Computed values

| Compound | Space group | System | Method | Remark | Theoretical energy band gap [eV] | experiment |
|---|---|---|---|---|---|---|
| ordered Al0.5In0.5N | R-3m, No. 166 | - | GGA-PBEsol | - | 1.68 | Al0.5In0.5N (alloy, wurtzite, P63mc): optical gap = 2.56 eV (film, sputtered on sapphire, degenerate n-type 10^20-10^21 cm-3, Burstein-Moss shifted) |
| F5H4Na9 | Immm, No. 71 | - | HSE06+D3 | - | 5.53 | - |
| PtS2Se2V | C2/m, No. 12 | [001] axis strained by +3%, remaining dimensions unchanged | r²SCAN+rVV10 | - | 0.00 | - |
| Na2Ti2O4(OH)2·H2O | P2, No. 3 | - | HSE | - | 3.57 | - |
| LiCoAlH5 | P4/nmm | - | HSE | - | 0.66 | - |
| KO3RbTe | P-3, No. 147 | - | HSE | - | 4.75 | - |
| rubidium chloride | Pm-3m, No. 221 | - | r²SCAN | - | 5.76 | RbCl (Fm-3m): band gap = 8.3 eV |
| BPd6Y2 | Fm-3m, No. 225 | - | r²SCAN | - | 0.00 | - |
| AlLiNa2P2 | P-4m2, No. 115 | - | HSE | - | 2.15 | - |
| AsBeRb | C2/m, No. 12 | - | HSE | - | 2.25 | - |
| KTl2 | Fd-3m, No. 227 | - | r²SCAN | - | 0.00 | - |
| dipraseodymium trioxide | R-3c, No. 167 | - | HSE | 4f levels left out | 5.17 | Pr2O3 (P-3m1): band gap = 3.5 eV (optical spectra) |
| Ag2BaSnSe4 | I222 | - | r²SCAN+rVV10 | - | 0.38 | band gap = 1.42 eV (orthorhombic) |
| KNaO | P4/nmm, No. 129 | - | HSE | - | 3.84 | - |
| CuF4Li2 | C2/m, No. 12 | - | r²SCAN | - | 1.60 | - |
| Cu3Au-type HfRh3 | - | - | BLYP | - | 0.00 | band gap = 0 eV (Cu3Au type, a metal, no gap) |
| BLiO4Pb | I-4, No. 82 | keeping the LiBGeO4 lattice | GGA-PBEsol | - | 1.70 | - |
| F3O3PTe | Cc, No. 9 | - | r²SCAN | - | 5.30 | - |
| common salt | - | keeping the NaBr lattice | HSE06+D3(BJ) | - | 5.76 | unstrained NaCl (rock salt, Fm-3m): band gap = 8.75 eV (mostly low-temperature values) |
| tungstic oxide | P21/c, No. 14 | - | HSE | - | 3.11 | WO3 (phase not stated): band gap = 2.7 eV (indirect, approximate) |
| GaIn2P3 | P3m1, No. 156 | - | optB88-vdW | - | 0.61 | - |
| PbFCl-type BaFI | - | - | HSE | - | 4.91 | - |
| VWSi4 | Cmmm | - | r²SCAN | - | 0.00 | - |
| CCaMg | P4/nmm, No. 129 | - | r²SCAN | - | 0.47 | - |